Computed values

r2SCAN+U predicts that Bi4Co6O19 (space group R3) has a magnetization of 0.30 T and a Fermi-level spin polarization of -87 %.
r²SCAN predicts that La3Ni3Ge2 (space group Cmcm) has a reflectance at 450 nm of 47 %, a reflectance at 550 nm of 50 %, a reflectance at 633 nm of 52 % and a reflectance at 650 nm of 53 %.
HSE06 gives TaFeOsGa (space group F-43m) a computed minimum direct band gap of 1.75 eV, a computed SOC-corrected band gap of 1.10 eV and a computed Eg^dir (with SOC) of 1.72 eV.
r2SCAN+U gives NiV3O8 (space group C2) an E_f of -2.08 eV per atom.
r2SCAN+rVV10 gives Hf2Co2SnTe (space group P-4m2) (temperature: 300) a maximum directional lattice thermal conductivity at 300 K from the Boltzmann transport equation with r2SCAN of 18.25 W/mK, a κL (avg., isotopically pure, 300 K, r2SCAN-BTE) of 19.04 W/mK, a τ_4ph⁻¹/τ_tot⁻¹ for heat-carrying modes (r2SCAN-BTE, T = 300 K) of 3.0 %, a MFP below which phonons contribute 50% of κ_lat at 300 K (r²SCAN, BTE) of 52.0 nm, a lattice thermal conductivity along the a axis at 300 K from the Boltzmann transport equation with r2SCAN of 18.25 W/mK and a phonon thermal conductivity along b at 300 K from r²SCAN Boltzmann transport calculations of 18.25 W/mK.
r2SCAN+rVV10 predicts that a-Si0.7Al0.15Sr0.15O1.775 (remark: a learned potential made the glass) has a mean Born effective charge of aluminum of 2.64 e, a mean Born effective charge of oxygen of -1.67 e, a mean Born effective charge of silicon of 3.16 e and a mean Born effective charge of strontium of 2.39 e.
LDA predicts that Rb4HClBr2 (space group P2/m) (-3% uniaxial strain along [001]) has an E(ε) − E(0) of 1.282 meV per atom and a uniaxial stress (tension positive) of -0.390 GPa.
r2SCAN+rVV10 predicts that InGa2As3 (space group Cc) has a compression modulus of 69 GPa.
r2SCAN+rVV10 gives GdCBr (space group C2/m) a total magnetic moment per atom of 0.00 μ_B/atom.
r²SCAN gives YPd2Au5 (space group Pbam) a plasma frequency ωp of 4.01 eV, a root-mean-square Fermi velocity of 6.48 ×10⁵ m/s, a figure of merit ρ0λ of 21.2 ×10⁻¹⁶ Ω m², a minimum plasma frequency of 3.43 eV, a largest intraband plasma frequency of 4.39 eV and a ρλ along the most favorable axis of 16.5 ×10⁻¹⁶ Ω m².
r2SCAN with independent particles and HSE06's gap gives α-cristobalite GeO2 (space group P41212) a V-number of 51.3, a polarization-dependent absorption edge shift of 0.20 eV, a high-frequency dielectric constant ε∞ in the independent-particle approximation of 2.69, a maximum theoretical power conversion efficiency (PCE) of a solar absorber layer 500 nm thick of 0.0 % and an optical absorption coefficient α at 589 nm of 0.00 per μm. Experimentally, GeO2 (P42/mnm) has an electronic permittivity of 4.1 (in the basal plane).
r²SCAN predicts that BaEr2ZnO5 (space group Pnma) has an electron effective mass me* along the b direction of 0.67 m_e, an effective electron mass in the c direction of 0.89 m_e and an electron m* (∥ a) of 1.4 m_e.
r2SCAN with spin–orbit coupling predicts that electrons in PbZnF6 (space group R-3) has a 300 K Seebeck coefficient when doped to 1e+18 carriers per cubic centimeter of -439 μV/K, a 300 K Seebeck coefficient when doped to 1e+19 carriers per cubic centimeter of -246 μV/K, a 300 K Seebeck coefficient when doped to 1e+20 carriers per cubic centimeter of -88 μV/K and a 300 K Seebeck coefficient when doped to 1e+21 carriers per cubic centimeter of -21 μV/K.
r²SCAN predicts that Ti4ON3 (space group Pm-3m) has a modulus of elasticity in shear of 177 GPa and a modulus of elasticity of 440 GPa.
r²SCAN gives Sr2CuAg (space group Amm2) a Cu 3d orbital occupancy per atom of 9.9, a band center ε_3d − EF of occupied Cu states of -2.72 eV, an Ag 4d orbital occupancy per atom of 9.9 and a band center ε_4d − EF of occupied Ag states of -5.19 eV.
r²SCAN predicts that La4MgAg (space group P4/mmm) has a logarithmic volume derivative of the magnetic moment of 1.34 and a bulk modulus of 31.6 GPa.
HSE06+BSE gives Rb2MgCl4 (space group I4/mmm) a binding energy E_bind of the lowest momentum-direct exciton of 0.896 eV, an excitation energy of the lowest-lying bright excitonic state of 5.562 eV and a 589 nm refractive index with excitonic contributions included of 1.751.
r²SCAN predicts that YSc12Al3 (space group P4/mmm) has a zz component of the Y electric-field-gradient tensor in its principal axis system of -3.61 ×10²¹ V/m² and an asymmetry parameter η of the Y EFG tensor of 0.00.
r2SCAN+U predicts that MgMnF4 (space group C2/c) has a largest sphere-integrated spin magnetic moment of 4.28 Bohr magnetons.
PBEsol predicts that Mg2Zn3O5 (space group R3m) has a compression modulus of 134 GPa.
r²SCAN predicts that SrCeZn4 (space group Imm2) has a volume of 22.4 Å³ per atom.
r²SCAN gives La5Ir3Al2 (space group I2_13) a zz component of the Al electric-field-gradient tensor in its principal axis system of 2.28 ×10²¹ V/m², an asymmetry parameter η of the Al EFG tensor of 0.00, an Al NQCC (absolute value) of 8.08 MHz and a highest pure quadrupole resonance frequency of aluminum of 2.42 MHz.
HISS predicts that LaH2Br (space group R-3m) (at a pressure of 4.5 GPa) has a computed E_gap of 3.65 eV.
PBEsol predicts that cementite-type Cr3C(010) (6.6 Å thin film) has a total magnetic moment per atom of 0.12 μ_B/atom.
r2SCAN+rVV10 gives Rb2NiSb2 (space group Cmcm) a distance to the convex hull of 33 meV per atom, an energy of cohesion of 2.85 eV per atom, a density ρ of 4.73 g/cm^3 and a formation energy with SOC of -0.423 eV per atom.
r²SCAN predicts that CrRh4ZnGa2 (space group P4/mmm) has a computed E_gap of 0.00 eV.
r2SCAN+rVV10 predicts that Tl4HgBr6 (space group P4/mnc) has a zz component of the Tl electric-field-gradient tensor in its principal axis system of 4.67 ×10²¹ V/m².
r²SCAN gives orthorhombic Tb2TiO5 a wavenumber ν̃ of the most intense IR line of 335 cm-1, an integrated molar absorption coefficient of the strongest IR band of 1514 km/mol, a summed IR intensity ΣI_IR of 8014 km/mol and a highest longitudinal-optic (LO) polar mode frequency of 883 cm-1.
r²SCAN gives ErSi on Si(111), with segregated Be an interfacial energy of 1.04 J/m^2.
vdW-DF predicts that BaIr2BP (space group I4mm) has a volume of 19.5 Å³ per atom.
r2SCAN+rVV10 gives La2AsICl (space group P3m1) an electronic density of states N(EF) with SO coupling of 0.35 per eV per atom.
r²SCAN gives Mg2InNbO6 (space group R3) (remark: signs depend on the cell's orientation) an optical-phonon contribution to the Pockels tensor element r33 of 6.21 pm/V, an optical-phonon contribution to the Pockels tensor element r51 of 1.99 pm/V, an optical-phonon contribution to the Pockels tensor element r22 of -0.54 pm/V, an optical-phonon contribution to the Pockels tensor element r11 of -0.22 pm/V, an optical-phonon contribution to the Pockels tensor element r13 of -0.06 pm/V and an optical-phonon contribution to the Pockels tensor element r41 of -0.14 pm/V.